Computed values

According to r2SCAN meta-GGA, La2FeN2 [I4/mmm] has a largest magnetic moment from the spin density integrated over an atomic sphere of 2.38 Bohr magnetons.
According to r2SCAN meta-GGA, Ca3Hf2O7 [Cmc21] has an E_form of -3.56 eV per atom.
According to r²SCAN+U+rVV10 shifted to the HSE06 gap, CsAgFeCl6 [C2] has a theoretical excess of the optical onset over the energy gap of 0.06 eV, a direct absorption onset at α = 10 μm⁻¹ of 2.42 eV, a direct-transition absorption coefficient α(589 nm) of 1.6 per μm and a limiting efficiency of a 0.5-micrometre-thick solar cell based on the direct absorption spectrum of 17.8 %.
At the r²SCAN+U+rVV10 level, HgCrCl2 [C2/m] shows a CBM effective mass of 11.00 mₑ.
At the r2SCAN meta-GGA level, K2CdCr2O8·2H2O [P-1] shows a c_V(298 K) of 0.677 J/(g K).
At the r²SCAN+rVV10 level, Ca4BiAsN [I4mm] shows a V_zz(Bi) of -12.2 ×10²¹ V/m², a bismuth electric field gradient (EFG) asymmetry parameter of 0.00, a Bi quadrupolar coupling constant C_Q (absolute value) of 124 MHz, a highest NQR transition frequency for Bi of 20.7 MHz, a V_zz(As) of -0.40 ×10²¹ V/m² and an arsenic electric field gradient (EFG) asymmetry parameter of 0.00.
According to PET-MAD-S 1.6 (machine-learned potential), Pt10PbSi [Pmmm] (remark: without LO-TO splitting) has a highest-frequency Γ mode without LO–TO splitting of 207 1/cm.
At the r²SCAN+rVV10 with HSE06 band edges level, a Sb dopant on a Se site (Sb_Se) in Mg2P2Se6 [R-3] shows a FWHM at 300 K of the luminescence from electron capture by a centre of charge 0 of 0.36 eV.
According to r2SCAN meta-GGA, Fe5Ni6Zn [Immm] (remark: metallic, and in good metals electrons carry most of the heat) has a B/G of 2.41, a longitudinal speed of sound of 5.84 km/s, a transverse elastic wave velocity v_t of 3.02 km/s, a mean sound speed of 3.38 km/s, a Debye temperature of 448 K and a κ_L,min of 1.3 W/m·K.
At the r2SCAN meta-GGA level, Ca5Sn2N6 [C2/m] shows a m_e* (4° from [101]) of 0.28 mₑ, an electron mass parallel to the b-axis of 0.31 mₑ and an electron effective mass in a direction tilted 21 degrees from the a axis of 0.38 mₑ.
At the r2SCAN meta-GGA level, ordered In0.25Ga0.75P0.5As0.5(010) [Cm] (10.0 Å film) shows a surface energy σ of 0.75 J/m2.
According to r2SCAN meta-GGA, Mg8AgZn2 [Immm] has an average Bader volume of Mg of 8.5 Å3, an average Bader volume of Ag of 55.5 Å3 and an average Bader volume of Zn of 47.4 Å3.
According to HSE06 hybrid DFT, Na2HOBr(010) [P21/m] (7.4 Å film) has a theoretical min. direct gap of 5.107 eV.
According to r2SCAN meta-GGA, ordered GaAsSe1.5Te1.5 [P2/m] (+0.5% uniaxial strain along [010]) has a mean density of states in a window of roughly ±0.2 eV centred on E_F of 0.323 states/eV per atom, a strain energy per atom of 0.093 meV/atom and a uniaxial tensile stress (negative in compression) of 0.408 GPa.
According to PET-MAD-S 1.6 (machine-learned potential), Ta2AlC [R-3m] has a volume per atom of 14.3 Å³/atom.
At the HSE06 + SOC level, holes in Sr3AlSb3 [Cmce] shows a maximum power factor divided by relaxation time at 300 K of 5.2 ×10¹⁰ W/(m K² s), a maximum power factor divided by relaxation time at 600 K of 13 ×10¹⁰ W/(m K² s) and a maximum power factor divided by relaxation time at 900 K of 19 ×10¹⁰ W/(m K² s).
According to HSE06 hybrid DFT, LiCdBO3 [P-1] has a theoretical minimum direct band gap of 4.26 eV.
According to r2SCAN meta-GGA, CsTaNiS3 [P21/m] has a nearest-neighbour Ni–S distance of 2.23 Å, a nearest-neighbour Ta–S distance of 2.37 Å and a nearest-neighbour Cs–S distance of 3.42 Å.
At the r2SCAN meta-GGA level, Ti6AgIn5 [Cmmm] shows a Ti 3d PDOS at E_F (states/eV/Ti atom) of 0.44, an Ag 4d PDOS at E_F (states/eV/Ag atom) of 0.042, an In 5s PDOS at E_F (states/eV/In atom) of 0.005 and an In 5p PDOS at E_F (states/eV/In atom) of 0.079.
At the r²SCAN with HSE06 band edges level, N vacancy in Hf2N2S [Immm] shows a ZPL energy for electron capture by the +2 charge state of 1.96 eV, a Franck-Condon shift d_FC for capture of an electron by a center of charge +2 of 0.55 eV, an avg. phonon energy (e⁻ capture at q = +2) of 44 meV and a luminescence band maximum for radiative capture of an electron by the defect with charge +2 of 1.42 eV.
According to r2SCAN meta-GGA, ScIrZnGa [F-43m] has a volume per atom of 15.1 Å³/atom.
At the HISS level, a Cl dopant on a N site (Cl_N) in GaN (12.5% Cl) shows a theoretical largest energy gap near the Fermi level of 1.544 eV and a theoretical ε(lowest unoccupied) − ε(highest occupied) of 1.066 eV. Experiment gives undoped GaN (wurtzite, P63mc) a band gap of 3.4 eV (optical).
At the r²SCAN+U level, CoRuO3 [R3c] shows a volume per atom of 10.3 Å³/atom.
According to r2SCAN meta-GGA, La2Pt3ZnGe4 [P-4m2] has a volume-specific absorption cross-section σ_abs/V of a small sphere in H₂O (400–700 nm) of 17 μm²/μm³ and a volume-specific absorption cross-section σ_abs/V of a small sphere in H₂O (700–1350 nm) of 7.6 μm²/μm³.
According to evGW@r²SCAN, SiBr2Cl [C2/m] has a theoretical bandgap of 7.75 eV.
According to r²SCAN+rVV10, C12H8N4O9 [P-1] has a volume per atom of 9.8 Å³/atom.
At the r²SCAN+rVV10 level, InHfPSe6 [P-1] shows a theoretical bandgap of 0.46 eV.
At the r2SCAN meta-GGA level, Co4NiGa5 [P4/mmm] (remark: metallic, and in good metals electrons carry most of the heat) shows a B/G of 2.16, a longitudinal speed of sound of 5.67 km/s, a transverse elastic wave velocity v_t of 3.03 km/s, a mean sound speed of 3.39 km/s, a Debye temperature of 444 K and a κ_L,min of 1.3 W/m·K.
At the r2SCAN meta-GGA level, SiC [I212121] (remark: without LO-TO splitting) shows a highest-frequency Γ mode without LO–TO splitting of 838 1/cm. When SiC (3-layer polytype, F-43m) is measured, the highest zone-centre phonon is 795 cm⁻¹ (Raman).
According to r2SCAN meta-GGA, LaZr3N4 [Pm-3m] has a shear elastic modulus of 130 GPa and a tensile modulus of 324 GPa.
At the r²SCAN+rVV10 level, FeBi [P4/nmm] shows a density of 9.48 g/cm3, a signed distance to the hull of all other phases (positive above) of 321 meV/atom, an atomization energy per atom of 3.41 eV per atom and a DOS at E_F of 0.44 per eV per atom.
According to r²SCAN+rVV10, Rb2HgSnBr6 [R-3] has an energy separation between the two highest valence bands of 1.48 eV.